First-principles data

r2SCAN gives rubidium manganese technetium oxide (RbMnTc$_{2}$O$_{8}$) (No. 147) an absolute value of eQV_zz/h at the manganese nucleus of 2.56 MHz, a highest-frequency Mn NQR line of 0.768 MHz, an electric field gradient V$_{zz}$ at Tc of 3.60 ×10²¹ V/m², an EFG asymmetry parameter η at the Tc site of 0.00, an absolute value of eQV_zz/h at the technetium nucleus of 11.2 MHz and a highest-frequency Tc NQR line of 1.87 MHz.

r2SCAN predicts that the Ti-Ga-Al compound TiGaAl (No. 141) has a mean ε2 over 800–2500 nm (interband only, no Drude term) of 39.

r2SCAN+rVV10 gives NaLiBa2Br6 (P21/c) a first-neighbor distance r(Li–Br) of 2.61 Å, a first-neighbor distance r(Na–Br) of 2.81 Å and a first-neighbor distance r(Ba–Br) of 3.22 Å.

r2SCAN predicts that CsRb6KO (P1) has an ω$_{p}$ of 2.56 eV, a Fermi velocity v$_{F}$ (rms) of 5.32 ×10⁵ m/s, a figure of merit ρ$_{0λ}$ of 40.8 ×10⁻¹⁶ Ω m², a plasma frequency along the direction where it is lowest of 2.49 eV, a highest plasma frequency ω$_{p}$ in any direction of 2.62 eV and a ρ$_{0λ}$ along the best axis of 39.3 ×10⁻¹⁶ Ω m².

r2SCAN gives ordered Hf$_{0.25}$Zr$_{0.75}$Zn$_{2}$ (No. 156) a calculated band-gap energy of 0.0 eV.

r2SCAN gives GaNbO4 (C2/m) (-0.75% biaxial strain in the (001) plane) a lowest optical phonon frequency at Γ (imaginary shown as negative) of 114.5 1/cm, a one-third of the trace of the high-frequency dielectric tensor of 4.200 and a static refractive index n(0) averaged over directions of 2.049.

r2SCAN+SOC gives a neutral Si vacancy (4-fold site) in yttrium platinum silicide (YPtSi$_{2}$) (No. 11) (32-atom cell, from the pure elements) an E$_{f}$ of 1.4 eV.

TASK predicts that Al$_{3}$AsP$_{2}$ (No. 115) has a direction-averaged hole mass m$_{h}$ (harmonic mean) of 0.422 m0.

r2SCAN+rVV10 predicts that thallium silver technetium chloride (TlAg$_{2}$TcCl$_{8}$) (No. 2) has a formation energy from the elements of -0.9 eV per atom.

r2SCAN gives Y3CuS (Pnma) an unscreened intraband plasma energy of 1.82 eV, a lowest unscreened intraband plasma energy over electric-field directions of 0.94 eV, a lowest plasmon excitation energy of 13.10 eV, a plasmonic figure of merit −ε′/ε″ at 633 nm of 0.26, a fraction of incident sunlight absorbed by an opaque specimen of 49 % and a visible light transmittance of a 10 nm film of 42 %.

r2SCAN gives erbium silicide (Er$_{5}$Si$_{4}$) (No. 62) (remark: 4f moments left out) a normalized volume derivative of the magnetic moment, (V/M)(dM/dV) of 0.96 and a K of 81.4 GPa.

In the lab, O3PdSe (P21/m) shows an optical gap of 2.71 eV (nanostructure, 2 layers, UV-vis absorption). r2SCAN0 gives O$_{3}$PdSe (No. 11) (-2.4% biaxial strain in the (001) plane, other dimensions held) a calculated band-gap energy of 3.7 eV.

r2SCAN predicts that titanium tungsten oxide (TiWO$_{5}$) (No. 8) has a cell parameter a of 12.54 Å, a lattice constant b of 3.792 Å, a lattice parameter c of 3.884 Å, a mass per unit volume of 5.606 g/cm³, a mean NN distance of 1.808 Å and a β (conventional cell) of 90.47 deg.

rev-vdW-DF2 predicts that La2InSn (P4/mmm) has a volume per atom of 30 Å3/atom.

HSE06 gives scandium aluminum fluoride (Sc$_{2}$AlF$_{9}$) (No. 164) a calculated smallest direct gap of 9.03 eV and a calculated E$_{g}$ (with SOC) of 8.96 eV.

r2SCAN gives Ti6V7 (R-3m) a volume-specific absorption cross-section σ$_{abs}$/V of a small sphere in H₂O (400–700 nm) of 11 μm²/μm³ and a volume-specific absorption cross-section σ$_{abs}$/V of a small sphere in H₂O (700–1350 nm) of 3.9 μm²/μm³.

r2SCAN+rVV10 predicts that magnesium indium chloride (MgIn$_{6}$Cl$_{8}$) (No. 148) has an electric field gradient V$_{zz}$ at Mg of 0.049 ×10²¹ V/m², an EFG asymmetry parameter η at the Mg site of 0.00, an absolute value of eQV_zz/h at the magnesium nucleus of 0.235 MHz, a highest-frequency Mg NQR line of 0.071 MHz, an electric field gradient V$_{zz}$ at In of -6.60 ×10²¹ V/m² and an EFG asymmetry parameter η at the In site of 0.39.

HSE06 predicts that a substitutionally disordered alloy of Pt(Se$_{1-x}$S$_{x}$)$_{2}$ (x = 0.257) (No. 164) has a smallest vertical energy gap at the Brillouin-zone points calculated of 1.11 eV.

r2SCAN shifted to the HSE06 gap predicts that sodium calcium plutonium oxide (Na$_{2}$CaPuO$_{4}$) (No. 10) has a refractive index for 589 nm light polarised at an angle of 39° to the a-axis of 1.76, a real part of the refractive index for E ∥ b at 589 nm of 1.91 and a refractive index at 589 nm at 20° to the c axis of 1.94.

r2SCAN predicts that ordered Cd$_{0.375}$Zn$_{0.625}$Se$_{0.5}$Te$_{0.5}$ (No. 8) has a cell parameter a of 7.404 Å, a lattice constant b of 4.275 Å and a lattice parameter c of 28.33 Å.

r2SCAN+U+rVV10 gives sodium bismuth manganese chloride (NaBiMnCl$_{6}$) (No. 163) an effective mass of electrons in the (001) plane of 1.1 m0 and an electron effective mass along the c axis of 25 m0.

r2SCAN predicts that a neutral Se vacancy in Ho2ScSiSe2 (Immm) (Se-rich) has an E$_{f}$ of 4.7 eV.

r2SCAN predicts that a Ru atom occupying a Rh lattice site in V-Rh-Ga compound VRh$_{2}$Ga (No. 123) (1 in 16) (remark: doubtful: the cells may differ in a second way, such as a distortion that only some of them made, so their differences needn't come from the stated change) has a substitution energy E$_{sub}$ of 0.5 eV.

r2SCAN gives AlC$_{2}$Zr$_{3}$ MAX phase a calculated band-gap energy of 0.0 eV.